Calculated properties

Calculations on Sc2In2AlN5 (R-3m) with GW (G0W0@r2SCAN) yield a calculated band gap E<sub>g</sub> of 2.53 eV.

With PBEsol+DMFT, we obtain for cubic SrFeO<sub>3</sub> ((111) in-plane biaxial strain of +1%) a calculated band gap E<sub>g</sub> of 0.00 eV. In experiments on SrFeO3 (Pm-3m), the band gap is 0.0 eV (film, ellipsometry).

With r2SCAN meta-GGA, we obtain for monoclinic Rh<sub>6</sub>Ir<sub>2</sub>Zn (C2/m) a Rh 4d contribution to N(E<sub>F</sub>) in states per eV per Rh atom of 1.24, an Ir 5d contribution to N(E<sub>F</sub>) in states per eV per Ir atom of 1.26 and a Zn 3d contribution to N(E<sub>F</sub>) in states per eV per Zn atom of 0.033.

With r2SCAN meta-GGA, we obtain for orthorhombic Y<sub>2</sub>FeSn<sub>6</sub> (Cmmm) an Y 4d contribution to N(E<sub>F</sub>) in states per eV per Y atom of 0.51, a Fe 3d contribution to N(E<sub>F</sub>) in states per eV per Fe atom of 0.52, a Sn 5s contribution to N(E<sub>F</sub>) in states per eV per Sn atom of 0.031 and a Sn 5p contribution to N(E<sub>F</sub>) in states per eV per Sn atom of 0.27.

Calculations on AgMnS2 (R3m) (on the lattice of AgMnSe2) with HSE06 hybrid DFT yield a calculated band gap E<sub>g</sub> of 0.00 eV.

With r2SCAN+rVV10 with HSE06 band edges, we obtain for the scheelite CaWO<sub>4</sub> (101)/monoclinic LaNbO<sub>4</sub> (110) interface a band offset VBM(film) − VBM(substrate) of -0.978 eV and a band offset CBM(film) − CBM(substrate) of -0.658 eV.

With r2SCAN and r2SCAN+rVV10, we obtain for monoclinic Ag<sub>2</sub>HgSiTeS<sub>3</sub> (Cm) (remark: signs depend on the cell's orientation) an EO coefficient r21 of 2.14 pm/V, an EO coefficient r31 of -1.21 pm/V, an EO coefficient r62 of -0.71 pm/V and an EO coefficient r33 of -0.49 pm/V.

With r2SCAN+rVV10, we obtain for glassy 41.4ZrO<sub>2</sub>·29.9HfO<sub>2</sub>·14.9La<sub>2</sub>O<sub>3</sub>·13.8MgO (remark: a learned potential made the glass; this method failed its lab check; its conductivities tend to be low) a κ<sub>AF</sub> at 300 K of 0.835 W/m-K and a 300 K thermal diffusivity of 0.348 mm²/s.

Calculations on triclinic C<sub>14</sub>H<sub>14</sub>CdN<sub>2</sub>O<sub>5</sub> (P-1) with r2SCAN+rVV10 yield an effective mass of electrons of 6.90 m_0.

Calculations on In3GaSe4 (R3m) with rev-vdW-DF2 yield a volume per atom of 28.6 Å³ per atom.

With r2SCAN+rVV10, we obtain for monoclinic K<sub>2</sub>NaYBr<sub>6</sub> (P2<sub>1</sub>/c) a distance to the convex hull of 7 meV atom⁻¹, an energy of cohesion of 3.66 eV/atom and a ρ of 3.48 g/cc.

Calculations on Nd4Ni3O10 (P21/c) with HSE06 hybrid DFT (remark: 4f levels left out) yield a calculated E<sub>g</sub> (one spin channel) of 4.03 eV.

With r2SCAN meta-GGA, we obtain for orthorhombic La<sub>3</sub>PtO<sub>7</sub> (Cmcm) an incompressibility of 123 GPa.

Calculations on orthorhombic NaLi<sub>5</sub>H<sub>4</sub>At<sub>2</sub> (C222) with GGA-PBEsol yield an effective mass of electrons of 0.34 m_0.

Calculations on the tetragonal Pr<sub>2</sub>O<sub>2</sub>Te (103)/cubic GaAs (110) interface with r2SCAN+rVV10 with HSE06 band edges (remark: 4f levels left out) yield a band offset VBM(film) − VBM(substrate) of -0.278 eV and a band offset CBM(film) − CBM(substrate) of 0.663 eV.

Calculations on trigonal BaCu<sub>2</sub>S<sub>2</sub> (P-3m1) with r2SCAN meta-GGA yield an effective mass of electrons of 0.58 m_0.

Calculations on C36 HfFe<sub>2</sub> (P6<sub>3</sub>/mmc) with r2SCAN+SOC yield a μ₀M_spin of 0.99 T. In the lab, HfFe2 (Fd-3m) shows a saturation moment per atom of 1.12 μB (4.2 K, saturation magnetization).

With GGA-PBEsol, we obtain for Cs2KRbAg2Sb2 (Pm) (remark: doubtful) an orientationally averaged electronic relative permittivity ε<sub>r</sub>,∞ of 7.223 and a static refractive index n(0) averaged over directions of 2.688.

Calculations on the Ge vacancy (V<sub>Ge</sub>) in monoclinic GeNb<sub>2</sub>Te<sub>4</sub> (P2<sub>1</sub>/c) (at the chemical potential limit most favorable to the defect) with r2SCAN+rVV10 with HSE06 band edges (remark: further charges may be stable) yield a charge-state -1 formation energy (E<sub>F</sub> at the VB maximum) of 1.15 eV and a charge-state -2 formation energy (E<sub>F</sub> at the VB maximum) of 1.41 eV.

With GGA-PBEsol, we obtain for tetragonal Ca<sub>2</sub>TeO (P4/mmm) an incompressibility of 52 GPa.

Calculations on orthorhombic Rb<sub>2</sub>Tl<sub>2</sub>Cl<sub>5</sub> (Ima2) with r2SCAN+rVV10 yield an electronic density of states N(E<sub>F</sub>) with SO coupling of 0.11 per eV per atom.

With HSE06 hybrid DFT, we obtain for a pair made of Zr-site Si and Zr-site Sr (Si<sub>Zr</sub>–Sr<sub>Zr</sub>) in baddeleyite (ZrO<sub>2</sub>) (remark: the host may rearrange around Si_Zr–Sr_Zr(0); the host may rearrange around Sr_Zr(+2); a level of Si_Zr–Sr_Zr may be missing) a pairing energy (Fermi level at the host's own trapped hole's level, isolated defects minus complex) of 0.56 eV.

Calculations on triclinic Hf<sub>4</sub>Nb<sub>3</sub>WC<sub>6</sub> (P1) with PET-OMAD-S (machine-learned potential) yield an incompressibility of 214 GPa.

With r2SCAN+rVV10, we obtain for triclinic YPSe<sub>4</sub> (P-1) a formation energy of -0.99 eV/atom.

With r2SCAN+rVV10, we obtain for glassy As<sub>14</sub>Sb<sub>25</sub>Se<sub>61</sub> a mass density of 4.953 g/cc, a Young's modulus of elasticity of 17.316 GPa, a mean bond length ⟨d⟩ of 2.566 angstrom and a ΔE<sub>f</sub> of -0.124 eV/atom.

With r2SCAN+rVV10, we obtain for cubic C (100) with an AuCu3-type TmIn<sub>3</sub> (100) overlayer a shortest interfacial contact distance of 2.18 angstrom.

With HSE06+SOC, we obtain for positive charge carriers (holes) in hexagonal Ba<sub>3</sub>Ir(CN)<sub>3</sub> (P6<sub>3</sub>/m) a peak thermoelectric power factor per relaxation time at 300 K of 17 ×10¹⁰ W/(m K² s), a peak thermoelectric power factor per relaxation time at 600 K of 26 ×10¹⁰ W/(m K² s) and a peak thermoelectric power factor per relaxation time at 900 K of 30 ×10¹⁰ W/(m K² s).

With HSE06 hybrid DFT, we obtain for tetragonal Ba<sub>2</sub>CuAgN (P4/mmm) an electronic DOS in a window of about ±0.2 eV centered on the Fermi energy of 0.385 states/eV per atom, a modulus of rigidity (Hill average) of 24.37 GPa, a Young's modulus (Voigt–Reuss–Hill average) of 62.45 GPa, an elastic stiffness constant C<sub>11</sub> of 87.87 GPa, an elastic stiffness constant C<sub>12</sub> of 23.98 GPa and an elastic stiffness constant C<sub>13</sub> of 20.87 GPa.

With r2SCAN+U, we obtain for monoclinic K<sub>2</sub>SrMnF<sub>6</sub> (P2<sub>1</sub>/c) an opposite-spin valence band edge below the VBM of 3.19 eV and a spin splitting between the conduction band edges of 0.28 eV.

Calculations on monoclinic Ba<sub>2</sub>Cu<sub>2</sub>Se<sub>2</sub>S (C2/m) with r2SCAN+rVV10 yield a bulk/shear modulus ratio of 2.04, a longitudinal wave velocity of 3.94 km s⁻¹, a transverse sound velocity of 2.15 km s⁻¹, a mean sound velocity v<sub>m</sub> of 2.39 km s⁻¹, a T<sub>D</sub> of 247 K and an amorphous limit of the lattice thermal conductivity of 0.55 W/m-K.

With r2SCAN meta-GGA, we obtain for rhombohedral Rb<sub>16</sub>HgZn<sub>4</sub>P<sub>8</sub> (R-3m) (temperature: 300) a largest eigenvalue of κ<sub>lat</sub> (r2SCAN, phonon BTE, T = 300 K) of 0.37 W/m-K, an isotope-pure κ<sub>ph</sub> at T = 300 K, averaged over directions (BTE, r2SCAN) of 0.36 W/m-K, a four-phonon contribution to the total scattering rate of heat-carrying phonons at 300 K (BTE, r2SCAN) of 16.4 %, a cutoff MFP giving half of the total lattice thermal conductivity at 300 K by the BTE with the r2SCAN meta-GGA of 3.4 nm, a phononic thermal conductivity κ<sub>ph</sub> parallel to the crystallographic a axis at 300 K from the BTE at the r2SCAN level of 0.35 W/m-K and a lattice thermal conductivity along the b axis at 300 K (BTE, r2SCAN) of 0.35 W/m-K.

With r2SCAN meta-GGA, we obtain for ZrNi4Ir (F-43m) a stiffness matrix element C<sub>11</sub> of 368 GPa, a stiffness matrix element C<sub>12</sub> of 156 GPa and a stiffness matrix element C<sub>44</sub> of 117 GPa.